Simulation summary

gupeiite (Fe3Si) by r2SCAN => maximum atomic magnetic moment μ_max 2.65 Bohr magnetons, saturation magnetic polarisation J_s 1.72 T, magnitude of the spin polarization at the Fermi level 40 %, FM stabilisation energy against the most favourable competing order 80 meV per magnetic atom [measured: ordered moment 1.35 μB (DO3 ordered, for Fe, polarized neutron diffraction), saturation magnetisation 1.24 T]
monoclinic Ag2PtI5 [Cm] by r2SCAN+rVV10 => formation energy per atom -0.20 eV atom⁻¹
monoclinic B2Br3I3 [Pm], at 8 GPa by HSE06+D3 => calculated min. direct gap 3.053 eV
film of NaInS2(10-14) [R-3m] on MgAl2O4(110) [Fd-3m] by r2SCAN+rVV10 => ideal work of separation 1.06 J m⁻², smallest cross-interface atomic separation 2.13 Å, interface dipole 0.186 eV
trigonal SrBi2O6 [P-31m], at T = 600 K by r2SCAN => lattice thermal conductivity 3.0 W/m-K, isotopically pure κ_ph 3.0 W/m-K, phonon thermal conductivity for a grain size of 100 nm 2.3 W/m-K, lattice contribution to the thermal diffusivity 1.2 mm²/s, C_V 2.43 MJ/(m³ K), heat-capacity-weighted anharmonic phonon linewidth as a percentage of frequency 3.0
monoclinic Ta2Mo4C5 [P2/m] by r2SCAN => crystallographic density D_x 10.92 g cm⁻³, energy above the lowest-energy combination of other phases 95 meV/atom, cohesive energy E_c 7.21 eV atom⁻¹, density of states at the Fermi energy 0.37 per eV per atom
orthorhombic KLaSi(CN2)4 [P21212] by r2SCAN => max. polar LO freq. 2286 cm⁻¹
ScCu2Si2 [I4/mmm] by r2SCAN => interband part of Im ε(ω) at a photon energy of 3 eV 14, interband part of Im ε(ω) at a photon energy of 5 eV 10
monoclinic CuMgMn3O8 [C2/m] by r2SCAN+U shifted to the HSE06 gap => index of refraction at 589 nm for light polarized perpendicular to the ab-plane 2.40, index of refraction along b at a wavelength of 589 nm 2.62, refractive index n along [100] at λ = 589 nm 2.75
tetragonal Mg2PbSiP4 [I-4] by MACE-MPA-0 (machine-learned potential) (remark: without LO-TO splitting) => highest optical phonon frequency at Γ 407 cm⁻¹
monoclinic FePd6Ag3 [P21/m] by r2SCAN => PDOS(E_F) of iron 3d orbitals per eV per atom of Fe 0.64, PDOS(E_F) of palladium 4d orbitals per eV per atom of Pd 0.48, PDOS(E_F) of silver 4d orbitals per eV per atom of Ag 0.073
La6IrO12 [R-3], at 300 K by r2SCAN => cubic anharmonic force as a percentage of the harmonic force at classical thermal displacements 15, % of heat-carrying phonon scattering from 4ph processes 5, coherence contribution to lattice thermal conductivity in percent 9
triclinic C22H30N4O2 [P-1] by r2SCAN+rVV10 => mean Bader charge on carbon atoms 0.21 e, mean Bader charge on hydrogen atoms 0.07 e, mean Bader charge on oxygen atoms -1.22 e, mean Bader charge on nitrogen atoms -1.07 e
hexagonal Ni2Si [P-62m] by r2SCAN => phonon-limited basal-plane resistivity at 300 K 15.85 uOhm cm, phonon-limited resistivity along the c axis at 300 K 10.14 uOhm cm, λ_ep 0.207, mean free path of electrons at 300 K 12.55 nm [measured: Ni2Si (orthorhombic, Pnma): resistivity 25 μΩ cm (approximate)]
double perovskite Ba2MgWO6, V(O) defect by r2SCAN with HSE06 band edges (remark: further charges may be stable) => trap level E_t − E_v (2+/+) 3.18 eV, trap depth E_c − E_t (2+/+) 1.14 eV, trap level E_t − E_v (+/0) 4.00 eV
P2O5(100) [Pnma] grown on AlSb(110) [F-43m] by r2SCAN+rVV10 with HSE06 band edges => E_v(P2O5) - E_v(AlSb) -6.29 eV, E_c(P2O5) - E_c(AlSb) -0.239 eV
monoclinic AlAsS3 [C2/m] by r2SCAN+rVV10 => hydrostatic bulk modulus 20.2 GPa
trigonal Zn6S2Se3Te [P3m1] by r2SCAN+rVV10 => mean atomic volume 22.3 Å^3/atom
orthorhombic Li5Lu3HfPt12Be51 [Pmm2] by r2SCAN => calculated bandgap energy 0.00 eV
tetragonal Ba3O2 [I41md] by r2SCAN+rVV10 => mean Bader atomic volume of barium 40.9 Å³, mean Bader atomic volume of oxygen 20.8 Å³
orthorhombic YRhGe [Pnma] by r2SCAN => principal component of the electric field gradient at the yttrium site 3.40 ×10²¹ V/m², Y quadrupolar asymmetry parameter η_Q 0.81, principal component of the electric field gradient at the rhodium site 5.08 ×10²¹ V/m², Rh quadrupolar asymmetry parameter η_Q 0.41, principal component of the electric field gradient at the germanium site 3.67 ×10²¹ V/m², Ge quadrupolar asymmetry parameter η_Q 0.53
alpha-AlF3 [R-3c] by r2SCAN => strongest IR peak position 651 cm⁻¹, band strength A of the most intense IR absorption 514 km/mol, total integrated IR intensity 1474 km/mol, max. polar LO freq. 805 cm⁻¹
tetragonal BaAg2GeS4 [I-42m] by r2SCAN => ordinary refractive index 2.519, index of refraction for c-polarized light 2.302
monolayer WSSe (Se side down) on V(110) by r2SCAN+rVV10 => unrelaxed separation energy per unit area 1.485 J m⁻², equilibrium interlayer distance d_eq 2.332 Å, contact work function 4.969 eV, VL shift on addition of the two-dimensional layer -0.040 eV